{"formula": "FePd4Ag", "sg": "Pmmm", "xc": "DFT (r2SCAN)", "average volume per atom [Å³/atom]": 14.9}
{"formula": "TiNb2", "sg": "Cmcm", "xc": "HISS", "average volume per atom [Å³/atom]": 17.6}
{"formula": "La₂Ni₂Zn₁₅", "sg": "R3̄m", "xc": "DFT (r2SCAN)", "average volume per atom [Å³/atom]": 15.8}
{"formula": "winstanleyite (TiTe₃O₈)", "xc": "DFT (r2SCAN)", "average volume per atom [Å³/atom]": 14.1, "experimental value": "volume = 13.70 Å³/atom (diffraction)"}
{"formula": "ordered Ge₀.₃Si₀.₇", "sg": "Imm2", "case": "-0.5% uniaxial strain along [010]", "xc": "DFT-PBEsol", "average volume per atom [Å³/atom]": 20.7}
{"formula": "quaternary Heusler MnCoNiSn", "sg": "F4̄3m", "case": "+0.5% biaxial strain in the (001) plane", "xc": "HISS", "average volume per atom [Å³/atom]": 14.2}
{"formula": "Sc₄GeTe₂S", "sg": "P2/m", "xc": "DFT (r2SCAN)", "average volume per atom [Å³/atom]": 22.3}
{"formula": "ordered Co₂FeSi₀.₇₅Ge₀.₂₅", "sg": "Pm3̄m", "xc": "SevenNet-0 (machine-learned potential)", "average volume per atom [Å³/atom]": 11.3}
{"formula": "HgC3NH4Br2", "sg": "P-1", "xc": "r²SCAN+rVV10", "average volume per atom [Å³/atom]": 14.9, "experimental value": "volume = 15.39 Å³/atom (100 K, diffraction)"}
{"formula": "HfO₂", "sg": "Pmn2₁", "xc": "DFT (r2SCAN)", "average volume per atom [Å³/atom]": 11.1, "experimental value": "HfO2 (P21/c): volume = 11.53 Å³/atom (diffraction)"}
{"formula": "La2PtCu3", "sg": "Fmmm", "xc": "DFT (r2SCAN)", "average volume per atom [Å³/atom]": 21.1}
{"formula": "LiAlCl₄", "sg": "I4̄", "xc": "hybrid DFT (HSE06)", "average volume per atom [Å³/atom]": 29.3, "experimental value": "LiAlCl4 (P21/c): volume = 24.63 Å³/atom (diffraction)"}
{"formula": "La2MgRh5B2", "sg": "P4/mbm", "xc": "DFT (r2SCAN)", "average volume per atom [Å³/atom]": 15.7}
{"formula": "TiPdAl", "sg": "P6₃/mmc", "xc": "EAM (force field)", "average volume per atom [Å³/atom]": 17.0}
{"formula": "C3H6O2", "sg": "Pnma", "xc": "r²SCAN+rVV10", "average volume per atom [Å³/atom]": 8.1, "experimental value": "volume = 8.74 Å³/atom (110 K, diffraction)"}
{"formula": "C10H4Br4N2", "sg": "Cc", "xc": "r²SCAN+rVV10", "average volume per atom [Å³/atom]": 14.9, "experimental value": "volume = 15.21 Å³/atom (110 K, diffraction)"}
{"formula": "CaY₂Mg", "sg": "P4/mmm", "xc": "DFT (r2SCAN)", "average volume per atom [Å³/atom]": 32.8}
{"formula": "PdAuGa₄", "sg": "I4₁/amd", "xc": "DFT (r2SCAN)", "average volume per atom [Å³/atom]": 18.1}
{"formula": "Y3SbSe2", "sg": "Immm", "xc": "DFT (r2SCAN)", "average volume per atom [Å³/atom]": 25.9}
{"formula": "CuGa₅Se₈", "sg": "C2", "xc": "DFT (r2SCAN)", "average volume per atom [Å³/atom]": 23.8}
{"formula": "RuNi3Pt2", "sg": "Amm2", "xc": "DFT (r2SCAN)", "average volume per atom [Å³/atom]": 13.0}
{"formula": "Fe₆O₇F₅", "sg": "C2", "xc": "r²SCAN+U", "average volume per atom [Å³/atom]": 10.9}
{"formula": "NbGe₂", "sg": "I4/mmm", "xc": "DFT (r2SCAN)", "average volume per atom [Å³/atom]": 16.3}
{"formula": "MgZrAgZn", "sg": "F-43m", "xc": "DFT (r2SCAN)", "average volume per atom [Å³/atom]": 18.2}